Calculated properties

formula	symmetry	system	expt.	functional	volume [Å³/atom]
HfTiN2O	No. 107	-	-	r2SCAN meta-GGA	15.7
TiPoO4	No. 9	-	-	r2SCANh	11.9
scheelite-type lutetium orthovanadate	No. 88	-2.4% biaxial strain in the (110) plane	unstrained LuVO4 (I41/amd): volume 12.80 Å³/atom (298 K, diffraction)	r2SCAN meta-GGA	11.1
AtF3	Cmcm	-	-	rev-vdW-DF2	18.1